crystal  space group  system  theory  result  measured
Na2CuTe2  I4/mmm  -  r2SCAN+rVV10  ρ 4.65 g cm⁻³; decomposition energy ΔE_d (compound minus competing phases) 90 meV atom⁻¹; cohesive energy (E_coh) 2.89 eV/atom  -
monoclinic InSeCl  Cm  -  HSE06+D3  calculated band-gap energy 2.69 eV  -
trigonal K₃NaB₃N₃  P3  -  DFT-r2SCAN  energy width ΔE of the transparent range above the lowest plasmon resonance 2.39 eV; width of the photon-energy interval showing hyperbolic behaviour 0.28 eV; C* (CIE L*C*h) 10; L* 95; a* (+ red, − green) -1; CIE b* 10  -
cubic Li₂PtAl  F4̄3m  -  DFT-r2SCAN  phonon-limited resistivity at 300 K along the most conductive direction (r2SCAN) 7.23 μΩ cm; maximum-to-minimum directional resistivity ratio from the r²SCAN functional 1; electrical resistivity due to phonon scattering at 77 K, calculated with Ziman's formula and the r2SCAN functional 1.03 μΩ cm; temperature coefficient of the phonon-limited resistivity at 300 K in r2SCAN 0.39 % per K; Drude relaxation time at 300 K 11.8 fs; plasma energy ħω_p (r2SCAN) 7.56 eV  -
monoclinic Eu₃MgSi₂O₈  C2/c  -  DFT-r2SCAN  maximum atomic magnetic moment μ_max 6.78 Bohr magnetons; magnetisation μ_0M 1.37 T; energetic preference for ferromagnetism over the lowest-lying alternative ordering 5 meV per magnetic atom  -
InGaP2  P3m1  +3.6% uniaxial strain along [0001]  LAK  strain energy E_s 12.25 meV atom⁻¹; longitudinal stress in uniaxial tension (+) or compression (−) 4.837 GPa  -
tetragonal Tl₃NbTe₄  I4̄2m  -  r2SCAN+rVV10  E_form -0.26 eV/atom  -
CsK2AuO2  Pnnm  -  DFT-r2SCAN  net magnetic moment μ 0.00 Bohr magnetons per atom  -
K2Mn3S4  C2/m  -  DFT-r2SCAN  net magnetic moment μ 0.00 Bohr magnetons per atom  -
antifluorite Rb₂S  -  P = 6 GPa  DFT-PBEsol  lowest optical-branch frequency at the BZ center (negative for an imaginary mode) 109.3 cm-1; relative permittivity ε_r (electronic contribution, averaged over directions) 3.493; static refractive index n(0) averaged over directions 1.869; optical birefringence (extraordinary minus ordinary) 0.000  -
tetragonal K₃N  P4/mmm  -  r2SCAN+rVV10  atomic volume 43.5 A^3/atom  K3N (P63/mcm): volume = 49.98 Å³/atom (diffraction)
tetragonal CsCaHCl₂  P4/mmm  -  DFT-HSE06  calculated E_g (direct) 4.93 eV  -